Calculated properties

When gamma-SrRh2As2(1 0 1) surface (11.4 Å thick film) is calculated with HISS, the electronic DOS in a window of about ±0.2 eV centered on the Fermi energy is 0.245 states/eV per atom.
We ran r²SCAN0 on substitutional Te on the Sn site in ilmenite-type ZnSnO3 (space group R-3) (site fraction 1/8) and found that its calculated widest gap in the density of states around E_F is 2.918 eV and its calculated ε(lowest unoccupied) − ε(highest occupied) is 2.918 eV. As measured, undoped ZnSnO3 (R-3) has an optical gap of 3.7 eV (at an unstated temperature, by optical absorption).